Electron affinity
- lutetium: 0.24 eV
- ytterbium: no stable anion
- praseodymium: 0.11 eV
- radon: no stable anion
- copper: 1.24 eV
- astatine: 2.42 eV